{"formula": "cubic Li1 Pt1 Sn1 Zn1", "sg": "F-43m", "xc": "DFT-PBEsol", "lowest zone-centre optic mode frequency (negative when imaginary) [cm-1]": 120.8, "average linear CTE at 300 K [10⁻⁶/K]": 15.73, "Gruneisen gamma at 300 K": 2.070, "constant-pressure heat capacity at 300 K [J/(mol K)]": 96.48, "absolute entropy at 298.15 K [J/(mol K)]": 149.00}
{"formula": "HfSn3O8", "sg": "C2/m", "xc": "PET-OMAD-S (machine-learned potential)", "lowest zone-centre optic mode frequency (negative when imaginary) [cm-1]": 67.15, "average linear CTE at 300 K [10⁻⁶/K]": 3.956, "Gruneisen gamma at 300 K": 0.864, "constant-pressure heat capacity at 300 K [J/(mol K)]": 229.8, "absolute entropy at 298.15 K [J/(mol K)]": 229.6}
{"formula": "Ag4Al", "sg": "Immm", "xc": "DFT-PBEsol", "lowest zone-centre optic mode frequency (negative when imaginary) [cm-1]": 61.34, "average linear CTE at 300 K [10⁻⁶/K]": 17.34, "Gruneisen gamma at 300 K": 2.478, "constant-pressure heat capacity at 300 K [J/(mol K)]": 125.75, "absolute entropy at 298.15 K [J/(mol K)]": 197.50}
{"formula": "B2PSb", "sg": "R3m", "xc": "DFT-PBEsol", "lowest zone-centre optic mode frequency (negative when imaginary) [cm-1]": 146.1, "average linear CTE at 300 K [10⁻⁶/K]": 4.309, "α⊥c(300 K) [10⁻⁶/K]": 4.736, "αc at 300 K [10⁻⁶/K]": 3.456, "Gruneisen gamma at 300 K": 0.860, "constant-pressure heat capacity at 300 K [J/(mol K)]": 68.68}
{"formula": "cubic Au2 Ca1 In1", "sg": "Fm-3m", "xc": "DFT-r2SCAN", "lowest zone-centre optic mode frequency (negative when imaginary) [cm-1]": 54.42, "average linear CTE at 300 K [10⁻⁶/K]": 29.00, "Gruneisen gamma at 300 K": 3.257, "constant-pressure heat capacity at 300 K [J/(mol K)]": 106.84, "absolute entropy at 298.15 K [J/(mol K)]": 210.28}
{"formula": "orthorhombic ordered Zr0.5Hf0.5N", "sg": "Pmmn", "xc": "DFT-r2SCAN", "lowest zone-centre optic mode frequency (negative when imaginary) [cm-1]": 115.6, "average linear CTE at 300 K [10⁻⁶/K]": 6.507, "Gruneisen gamma at 300 K": 1.899, "constant-pressure heat capacity at 300 K [J/(mol K)]": 40.44, "absolute entropy at 298.15 K [J/(mol K)]": 42.36}
{"formula": "orthorhombic Be1 Cd2 Se1 Te2", "sg": "Imm2", "xc": "DFT-r2SCAN", "lowest zone-centre optic mode frequency (negative when imaginary) [cm-1]": 33.55, "average linear CTE at 300 K [10⁻⁶/K]": 7.289, "Gruneisen gamma at 300 K": 0.793, "constant-pressure heat capacity at 300 K [J/(mol K)]": 141.60, "absolute entropy at 298.15 K [J/(mol K)]": 240.42}
{"formula": "cubic N1 Ti4", "sg": "Pm-3m", "xc": "DFT-r2SCAN", "lowest zone-centre optic mode frequency (negative when imaginary) [cm-1]": 182.1, "average linear CTE at 300 K [10⁻⁶/K]": 5.711, "Gruneisen gamma at 300 K": 1.144, "constant-pressure heat capacity at 300 K [J/(mol K)]": 108.90, "absolute entropy at 298.15 K [J/(mol K)]": 116.60}
{"formula": "cubic P1 Pt1 Ru1", "sg": "F-43m", "xc": "PET-OMAD-S (machine-learned potential)", "lowest zone-centre optic mode frequency (negative when imaginary) [cm-1]": 214.1, "average linear CTE at 300 K [10⁻⁶/K]": 7.947, "Gruneisen gamma at 300 K": 2.216, "constant-pressure heat capacity at 300 K [J/(mol K)]": 68.76, "absolute entropy at 298.15 K [J/(mol K)]": 88.05}
{"formula": "cubic In1 Mg1 Rh2", "sg": "Fm-3m", "xc": "PET-OMAD-S (machine-learned potential)", "lowest zone-centre optic mode frequency (negative when imaginary) [cm-1]": 161.2, "average linear CTE at 300 K [10⁻⁶/K]": 10.70, "Gruneisen gamma at 300 K": 1.857, "constant-pressure heat capacity at 300 K [J/(mol K)]": 94.88, "absolute entropy at 298.15 K [J/(mol K)]": 126.76}
{"formula": "TaWAs2", "sg": "Imm2", "xc": "PET-OMAD-S (machine-learned potential)", "lowest zone-centre optic mode frequency (negative when imaginary) [cm-1]": 116.0, "average linear CTE at 300 K [10⁻⁶/K]": 6.877, "Gruneisen gamma at 300 K": 1.694, "constant-pressure heat capacity at 300 K [J/(mol K)]": 93.76, "absolute entropy at 298.15 K [J/(mol K)]": 126.36}
{"formula": "orthorhombic C5 Si4 Ti1", "sg": "Imm2", "xc": "PET-OMAD-S (machine-learned potential)", "lowest zone-centre optic mode frequency (negative when imaginary) [cm-1]": 165.1, "average linear CTE at 300 K [10⁻⁶/K]": 1.865, "Gruneisen gamma at 300 K": 0.489, "constant-pressure heat capacity at 300 K [J/(mol K)]": 149.1, "absolute entropy at 298.15 K [J/(mol K)]": 108.6}
{"formula": "tetragonal Hg1 Mg1 Sb4 Si2", "sg": "I-4", "xc": "DFT-PBEsol", "lowest zone-centre optic mode frequency (negative when imaginary) [cm-1]": 29.18, "average linear CTE at 300 K [10⁻⁶/K]": 3.579, "Gruneisen gamma at 300 K": 0.411, "constant-pressure heat capacity at 300 K [J/(mol K)]": 185.68, "absolute entropy at 298.15 K [J/(mol K)]": 309.12}
{"formula": "orthorhombic As2 In5 P2 Sb1", "sg": "Imm2", "xc": "DFT-r2SCAN", "lowest zone-centre optic mode frequency (negative when imaginary) [cm-1]": 37.80, "average linear CTE at 300 K [10⁻⁶/K]": 4.490, "Gruneisen gamma at 300 K": 0.574, "constant-pressure heat capacity at 300 K [J/(mol K)]": 234.8, "absolute entropy at 298.15 K [J/(mol K)]": 375.9}
{"formula": "HfSnGe2O8", "sg": "Cmmm", "xc": "DFT-PBEsol", "lowest zone-centre optic mode frequency (negative when imaginary) [cm-1]": 87.85, "average high-frequency dielectric constant": 4.614, "average linear CTE at 300 K [10⁻⁶/K]": 4.266, "Gruneisen gamma at 300 K": 0.985, "constant-pressure heat capacity at 300 K [J/(mol K)]": 223.0, "absolute entropy at 298.15 K [J/(mol K)]": 206.3}
{"formula": "B19 VPt", "sg": "Pmma", "xc": "PET-OMAD-S (machine-learned potential)", "lowest zone-centre optic mode frequency (negative when imaginary) [cm-1]": 97.13, "average linear CTE at 300 K [10⁻⁶/K]": 8.153, "Gruneisen gamma at 300 K": 2.147, "constant-pressure heat capacity at 300 K [J/(mol K)]": 47.42, "absolute entropy at 298.15 K [J/(mol K)]": 62.40}
{"formula": "rhombohedral niobium diboride (NbB2)", "sg": "R-3m", "xc": "DFT-r2SCAN", "lowest zone-centre optic mode frequency (negative when imaginary) [cm-1]": 331.2, "average linear CTE at 300 K [10⁻⁶/K]": 4.738, "α⊥c(300 K) [10⁻⁶/K]": 4.912, "αc at 300 K [10⁻⁶/K]": 4.390, "Gruneisen gamma at 300 K": 1.184, "constant-pressure heat capacity at 300 K [J/(mol K)]": 54.09, "expt.": "NbB2 (P6/mmm): linear thermal expansion coefficient = 8 10⁻⁶/K (300 to 1300 K), linear thermal expansion coefficient = 5.51 10⁻⁶/K (polycrystal, in the basal plane, 298 to 1023 K, high-temperature X-ray diffraction), linear thermal expansion coefficient = 8.4 10⁻⁶/K (along c); NbB2 (hexagonal, P6/mmm): heat capacity = 48 J/(mol K)"}
{"formula": "trigonal Se2 Sr3 Te1", "sg": "P-3m1", "xc": "DFT-r2SCAN", "lowest zone-centre optic mode frequency (negative when imaginary) [cm-1]": 70.89, "average linear CTE at 300 K [10⁻⁶/K]": 14.24, "α⊥c(300 K) [10⁻⁶/K]": 14.55, "αc at 300 K [10⁻⁶/K]": 13.61, "Gruneisen gamma at 300 K": 1.435, "constant-pressure heat capacity at 300 K [J/(mol K)]": 148.68}
{"formula": "scheelite-type lutetium orthovanadate (LuVO4)", "sg": "I4_1/a", "xc": "PET-OMAD-S (machine-learned potential)", "lowest zone-centre optic mode frequency (negative when imaginary) [cm-1]": 96.06, "average linear CTE at 300 K [10⁻⁶/K]": 20.84, "Gruneisen gamma at 300 K": 2.544, "constant-pressure heat capacity at 300 K [J/(mol K)]": 121.02, "absolute entropy at 298.15 K [J/(mol K)]": 128.34, "expt.": "LuVO4 (zircon, I41/amd): linear thermal expansion coefficient = 6.34 10⁻⁶/K (298 to 1273 K, average over axes, high-temperature XRD)"}
{"formula": "elpasolite Cs2KAlF6", "sg": "Fm-3m", "xc": "DFT-r2SCAN", "lowest zone-centre optic mode frequency (negative when imaginary) [cm-1]": 73.40, "average linear CTE at 300 K [10⁻⁶/K]": 25.15, "Gruneisen gamma at 300 K": 1.588, "constant-pressure heat capacity at 300 K [J/(mol K)]": 223.6, "absolute entropy at 298.15 K [J/(mol K)]": 296.4}
{"formula": "rhombohedral Hf1 Mg1 O6 Sc2", "sg": "R-3", "xc": "PET-OMAD-S (machine-learned potential)", "lowest zone-centre optic mode frequency (negative when imaginary) [cm-1]": 128.1, "average linear CTE at 300 K [10⁻⁶/K]": 7.442, "Gruneisen gamma at 300 K": 0.904, "constant-pressure heat capacity at 300 K [J/(mol K)]": 192.1, "absolute entropy at 298.15 K [J/(mol K)]": 171.0}
{"formula": "tetragonal Cu1 Pd2 Sc1", "sg": "P4/mmm", "xc": "PET-OMAD-S (machine-learned potential)", "lowest zone-centre optic mode frequency (negative when imaginary) [cm-1]": 137.8, "average linear CTE at 300 K [10⁻⁶/K]": 12.87, "Gruneisen gamma at 300 K": 2.066, "constant-pressure heat capacity at 300 K [J/(mol K)]": 96.88, "absolute entropy at 298.15 K [J/(mol K)]": 133.96}
{"formula": "tetragonal Al2 C1 Te1", "sg": "I-42d", "xc": "PET-OMAD-S (machine-learned potential)", "lowest zone-centre optic mode frequency (negative when imaginary) [cm-1]": 114.1, "average linear CTE at 300 K [10⁻⁶/K]": 4.921, "Gruneisen gamma at 300 K": 0.778, "constant-pressure heat capacity at 300 K [J/(mol K)]": 79.68, "absolute entropy at 298.15 K [J/(mol K)]": 90.84}
{"formula": "orthorhombic As1 Cd1 P1 Sn1", "sg": "I2_12_12_1", "xc": "DFT-r2SCAN", "lowest zone-centre optic mode frequency (negative when imaginary) [cm-1]": 51.24, "average linear CTE at 300 K [10⁻⁶/K]": 5.165, "Gruneisen gamma at 300 K": 0.650, "constant-pressure heat capacity at 300 K [J/(mol K)]": 93.28, "absolute entropy at 298.15 K [J/(mol K)]": 144.84}
{"formula": "orthorhombic Al7 Ru1", "sg": "Cmmm", "xc": "PET-OMAD-S (machine-learned potential)", "lowest zone-centre optic mode frequency (negative when imaginary) [cm-1]": 106.4, "average linear CTE at 300 K [10⁻⁶/K]": 20.81, "Gruneisen gamma at 300 K": 2.723, "constant-pressure heat capacity at 300 K [J/(mol K)]": 188.08, "absolute entropy at 298.15 K [J/(mol K)]": 207.68}
{"formula": "tetragonal O1 Sr2 Te1", "sg": "P4/nmm", "xc": "DFT-r2SCAN", "lowest zone-centre optic mode frequency (negative when imaginary) [cm-1]": 49.28, "average linear CTE at 300 K [10⁻⁶/K]": 12.99, "α⊥c(300 K) [10⁻⁶/K]": 13.10, "αc at 300 K [10⁻⁶/K]": 12.78, "Gruneisen gamma at 300 K": 1.296, "constant-pressure heat capacity at 300 K [J/(mol K)]": 94.52}
{"formula": "rhombohedral Cd1 Ga1 S1 Sb1", "sg": "R3m", "xc": "PET-OMAD-S (machine-learned potential)", "lowest zone-centre optic mode frequency (negative when imaginary) [cm-1]": 41.88, "average linear CTE at 300 K [10⁻⁶/K]": 7.521, "α⊥c(300 K) [10⁻⁶/K]": 9.720, "αc at 300 K [10⁻⁶/K]": 3.123, "Gruneisen gamma at 300 K": 0.793, "constant-pressure heat capacity at 300 K [J/(mol K)]": 94.64}
{"formula": "tetragonal In2 Se1 Sn1", "sg": "I-42d", "xc": "DFT-r2SCAN", "lowest zone-centre optic mode frequency (negative when imaginary) [cm-1]": 39.87, "average linear CTE at 300 K [10⁻⁶/K]": 7.304, "Gruneisen gamma at 300 K": 0.731, "constant-pressure heat capacity at 300 K [J/(mol K)]": 97.20, "absolute entropy at 298.15 K [J/(mol K)]": 178.36}
{"formula": "orthorhombic Hf2 N4 Ti1 Zr1", "sg": "Cmmm", "xc": "DFT-PBEsol", "lowest zone-centre optic mode frequency (negative when imaginary) [cm-1]": 123.9, "average linear CTE at 300 K [10⁻⁶/K]": 6.371, "Gruneisen gamma at 300 K": 1.825, "constant-pressure heat capacity at 300 K [J/(mol K)]": 158.48, "absolute entropy at 298.15 K [J/(mol K)]": 157.20}
{"formula": "ScNb2B6", "sg": "P6/mmm", "xc": "DFT-r2SCAN", "lowest zone-centre optic mode frequency (negative when imaginary) [cm-1]": 228.7, "average linear CTE at 300 K [10⁻⁶/K]": 5.340, "Gruneisen gamma at 300 K": 1.518, "constant-pressure heat capacity at 300 K [J/(mol K)]": 142.38, "absolute entropy at 298.15 K [J/(mol K)]": 102.69}
{"formula": "CdGaSbSe", "sg": "R3m", "xc": "DFT-PBEsol", "lowest zone-centre optic mode frequency (negative when imaginary) [cm-1]": 37.61, "average linear CTE at 300 K [10⁻⁶/K]": 6.585, "α⊥c(300 K) [10⁻⁶/K]": 6.390, "αc at 300 K [10⁻⁶/K]": 6.975, "Gruneisen gamma at 300 K": 0.727, "constant-pressure heat capacity at 300 K [J/(mol K)]": 96.12}
{"formula": "BeSiP2", "sg": "I-42d", "xc": "DFT-PBEsol", "lowest zone-centre optic mode frequency (negative when imaginary) [cm-1]": 177.9, "average linear CTE at 300 K [10⁻⁶/K]": 3.550, "Gruneisen gamma at 300 K": 0.554, "constant-pressure heat capacity at 300 K [J/(mol K)]": 75.00, "absolute entropy at 298.15 K [J/(mol K)]": 67.48}